DFT results

LaYPdPt [Amm2, No. 38] was studied in r²SCAN, where its second-order elastic constant C44 equals 24.1 GPa, its second-order elastic constant C55 equals 38.0 GPa and its second-order elastic constant C66 equals 32.7 GPa. Mg₁₀TiSnO₈(BO₃)₄ [C2/m, No. 12] was studied in r²SCAN, where its valence-band hole effective mass at an angle of 2° to a equals 3.7 m₀, its m_h* (∥ b) equals 20 m₀ and its hole effective mass m_h* at 2° from the (001) normal equals 24 m₀. an aluminum phosphide (110) (F4̄3m)/Th₃Sb₄(110) (I4̄3d) junction was studied in r2SCAN+rVV10 with HSE06 band edges, where its valence band step from Th₃Sb₄ to AlP equals -1.31 eV and its conduction band step from Th₃Sb₄ to AlP equals 0.82 eV. Ba₂MgAlSi₂ [Ibam, No. 72] was studied in r²SCAN, where its size of the Mg NMR quadrupolar coupling C_Q equals 1.61 MHz, its highest ν_NQR(Mg) equals 0.452 MHz, its Al-site V_zz equals 0.71 ×10²¹ V/m², its electric field gradient asymmetry η at the aluminum nucleus equals 0.98, its size of the Al NMR quadrupolar coupling C_Q equals 2.51 MHz and its highest ν_NQR(Al) equals 0.666 MHz. Sc2Te2Se [Cc] (+4.5% shear strain between [010] and [001]) was studied in PBEsol, where its lowest zone-center optical phonon frequency (negative if imaginary) equals 53.62 cm⁻¹. Conduction-band electrons in ZnBe₂Se₃ [Cc, No. 9] was studied in r2SCAN + spin-orbit coupling, where its 300 K Seebeck coefficient when doped to 1e+18 carriers per cubic centimeter equals -408 uV/K, its 300 K Seebeck coefficient when doped to 1e+19 carriers per cubic centimeter equals -225 uV/K, its 300 K Seebeck coefficient when doped to 1e+20 carriers per cubic centimeter equals -106 uV/K and its 300 K Seebeck coefficient when doped to 1e+21 carriers per cubic centimeter equals -29 uV/K. Within r²SCAN, Zr₆MoIn [R3̄, No. 148] is found to have a worst-axis resistivity scaling figure of merit ρ_0 × λ of 21.9 ×10⁻¹⁶ Ω m². Within HISS, In₈P₇As [F4̄3m, No. 216] is found to have a calculated direct band gap of 1.575 eV. Within HSE06 + spin-orbit coupling, holes in TlCdCl3 [Pnma] is found to have a 300 K Seebeck coefficient when doped to 1e+18 carriers per cubic centimeter of 591 uV/K, a 300 K Seebeck coefficient when doped to 1e+19 carriers per cubic centimeter of 392 uV/K, a 300 K Seebeck coefficient when doped to 1e+20 carriers per cubic centimeter of 195 uV/K and a 300 K Seebeck coefficient when doped to 1e+21 carriers per cubic centimeter of 38 uV/K. Ba₅(BO₃)₃Cl [C222₁, No. 20] was studied in PBE0, where its calculated electronic band gap equals 6.1 eV. Within SCAN, Na2In2GeSe6 [Cc] is found to have an atomic volume of 29 Å^3/atom. When it is measured, the volume is 28.33 Å³/atom (293 K, diffraction). NaSrSb [P6₃/mmc, No. 194] was studied in HSE12, where its conduction-band effective mass equals 0.13 m₀.